Computed values

| Crystal | Symmetry | System | Theory | Remark | Result | lab value |
|---|---|---|---|---|---|---|
| CoFeBrCl4 | C2/m | - | r²SCAN+U+rVV10 | - | E_above_hull 109 meV per atom; volumetric mass density 2.79 g/cc | - |
| Ti4Zn3Ga | Pmmm | - | r²SCAN | - | 3d orbital population per Ti atom (occupied states) 3.1; Ti 3d-band center vs. EF (occupied states) -1.60 eV; 3d orbital population per Zn atom (occupied states) 9.9; Zn 3d-band center vs. EF (occupied states) -7.31 eV; 4s orbital population per Ga atom (occupied states) 1.3; Ga 4s-band center vs. EF (occupied states) -6.97 eV | - |
| CuMnP2Se6 | C2 | - | r²SCAN+rVV10 | - | Cu-site Vzz 3.79 ×10²¹ V/m²; EFG asymmetry parameter η at the Cu site 0.01; size of the Cu NMR quadrupolar coupling CQ 20.2 MHz; frequency of the uppermost Cu NQR line 10.1 MHz; Mn-site Vzz -1.12 ×10²¹ V/m²; EFG asymmetry parameter η at the Mn site 0.45 | - |
| Ho7S8 | Fm-3m | - | r²SCAN with the coupling to phonons | - | electronic heat capacity coefficient γel (r2SCAN functional) 14.37 mJ/(mol K²) | - |
| Y2InAl2 | P4/mbm | - | r²SCAN | - | ΔHf -0.56 eV per atom | - |
| HfTaAg | P4/nmm | - | r²SCAN | - | bulk elastic modulus 145 GPa | - |
| RbSmO2 | R-3m | valence-band holes | HSE | - | Seebeck coefficient α for a doping density of 1e+18/cm³ at 300 K 782 uV/K; Seebeck coefficient α for a doping density of 1e+19/cm³ at 300 K 584 uV/K; Seebeck coefficient α for a doping density of 1e+20/cm³ at 300 K 387 uV/K; Seebeck coefficient α for a doping density of 1e+21/cm³ at 300 K 201 uV/K | - |
| In2SnTe | I-42d | - | HSE | without spin-orbit coupling | theoretical band gap 0.23 eV | - |
| Ag2GeP2 | I-42d | electrons | HSE06 + spin-orbit coupling | - | Seebeck coefficient α for a doping density of 1e+18/cm³ at 300 K -320 uV/K; Seebeck coefficient α for a doping density of 1e+19/cm³ at 300 K -145 uV/K; Seebeck coefficient α for a doping density of 1e+20/cm³ at 300 K -36 uV/K | - |
| CuB(S0.375Se0.625)2 | I-42d | random substitutional alloy | HSE | - | theoretical Eg (with SOC) 2.39 eV; theoretical bowing parameter b of the energy gap 0.50 eV | - |
| Ag2Al | C2/m | (100) surface, 4.9 Å film | GGA-PBEsol | - | electronic density of states near the Fermi level (within about 0.2 eV) 0.439 states/eV per atom | - |
| C12H20O4 | P21 | - | r²SCAN+rVV10 | - | elastic modulus c44 6.4 GPa; elastic modulus c55 9.4 GPa; elastic modulus c66 8.9 GPa; elastic modulus c15 1.2 GPa; elastic modulus c25 -2.9 GPa; elastic modulus c35 6.6 GPa | - |
| Pr3Os | Pnma | - | r²SCAN | - | 400–700 nm absorption cross section per volume of a sphere in water in the small-particle limit 13 μm²/μm³; 700–1350 nm absorption cross section per volume of a sphere in water in the small-particle limit 4.8 μm²/μm³ | - |
| Rh2CuSn2 | Pmma | - | r²SCAN | - | plasma energy ħω_p 4.53 eV; root-mean-square Fermi velocity 5.50 ×10⁵ m/s; product of resistivity and mean free path 14.0 ×10⁻¹⁶ Ω m²; minimum plasma frequency 3.38 eV; maximum plasma energy ħω_p 5.97 eV; product of resistivity and electron mean free path along the most favourable axis 9.07 ×10⁻¹⁶ Ω m² | - |
| TiNb4Mo3 | R-3m | (02-21) surface | GGA-PBEsol | - | work function 3.91 eV | - |
| Sc4ZnGaO | Cmcm | - | r²SCAN | - | average Bader volume per Sc atom 12.5 Å³; average Bader volume per Zn atom 32.3 Å³; average Bader volume per Ga atom 34.0 Å³; average Bader volume per O atom 11.8 Å³ | - |
| CrB-type VB | - | under biaxial strain of +1.2% in the (100) plane | GGA-PBEsol | - | average volume per atom 9.0 A^3/atom | unstrained VB (Cmcm): volume = 9.43 Å³/atom (diffraction) |
| spinel CoCr2O4 | Fd-3m | - | HSE | - | largest sphere-integrated Co moment magnitude 2.50 μ_B; largest sphere-integrated Cr moment magnitude 2.47 μ_B | - |
| CoZn5 | P-62m | - | r²SCAN | - | maximum spin moment within an atomic sphere 1.30 μ_B | - |
| CoAuS2 | P63/mmc | electrons in the conduction band | HSE06 + spin-orbit coupling | - | maximum power factor divided by relaxation time at 300 K 37 ×10¹⁰ W/(m K² s); maximum power factor divided by relaxation time at 600 K 93 ×10¹⁰ W/(m K² s); maximum power factor divided by relaxation time at 900 K 130 ×10¹⁰ W/(m K² s) | - |
| Gd2CoGa8 | P4/mmm | - | r²SCAN | - | relative change in magnetic moment per unit volumetric strain, (dM/M)/(dV/V) 0.03; B 84.2 GPa | - |
| Ba3La | Fm-3m | - | PET-OMat-S (machine-learned potential) | - | average volume per atom 55.1 A^3/atom | - |
| ZnGeAsP | Cc | Ge vacancy | r²SCAN with HSE06 band edges | - | ZPL energy for hole capture by the -2 charge state 1.17 eV; Franck-Condon shift dFC for capture of a hole by a center of charge -2 0.40 eV; vertical emission energy for radiative hole capture by the -2 state 0.77 eV; emission bandwidth at 300 K for hole capture by a center of charge -2 0.35 eV | - |
| FeUI6 | C2/m | - | r²SCAN+U+rVV10 | - | 3d orbital population per Fe atom (occupied states) 6.3; VBM-referenced center of mass of the occupied Fe 3d partial DOS -4.72 eV; 6d orbital population per U atom (occupied states) 2.5; 5f orbital population per U atom (occupied states) 2.9; VBM-referenced center of mass of the occupied U 5f partial DOS -0.56 eV; 5p orbital population per I atom (occupied states) 5.2 | - |
| Sr2SnO4 | P42/ncm | arsenic substitutional on oxygen (site 3 of 3), substituted fraction x = 1/16 | r²SCAN | - | a-axis length 5.846 Å; lattice constant c 12.91 Å; avg. dopant–NN distance 2.543 Å; atomic volume change ΔΩ/Ω0 5.290 % | - |
| KHf2V3O12 | R-3c | - | HSE | - | theoretical minimum direct energy gap 4.65 eV | - |
| PtSeS/PtSe2 vdW heterojunction | - | - | HSE06 with r²SCAN's spin-orbit shift | - | theoretical band gap of the bottom layer 1.741 eV; theoretical band gap of the top layer 2.111 eV | - |
| Mn(NH3)2F2 | C2/m | - | r²SCAN+U+rVV10 | - | size of the N NMR quadrupolar coupling CQ 3.01 MHz; frequency of the uppermost N NQR line 2.37 MHz; F-site Vzz -3.25 ×10²¹ V/m²; EFG asymmetry parameter η at the F site 0.82 | - |
| C20H18N4NiO6 | P-1 | - | r²SCAN+rVV10 shifted to the HSE06 gap | - | lowest photon energy with direct absorption coefficient α_dir ≥ 1 μm⁻¹ 4.57 eV; theoretical absorption edge offset above Eg 0.19 eV; lowest photon energy with direct absorption coefficient α_dir ≥ 10 μm⁻¹ 4.94 eV; direct absorption coefficient at 589 nm 0.00 per μm; ideal solar cell efficiency for a 0.5 μm thick absorber with direct absorption only 0.0 % | - |
| Ru2RhAl3 | Cmmm | - | WC | - | theoretical band gap 0.00 eV | - |
| TlSb4F13 | I-4 | - | HSE | - | theoretical minimum direct energy gap 6.30 eV; theoretical Eg (with SOC) 5.95 eV; theoretical direct band gap with SOC 6.22 eV | - |
| C8H12O4 | P-1 | - | r²SCAN+rVV10 | - | effective hole mass 5° away from the [101] direction 1.9 m_e; effective hole mass 17° away from the [11−1] direction 2.2 m_e; effective hole mass 12° away from the [1−1−1] direction 16 m_e | - |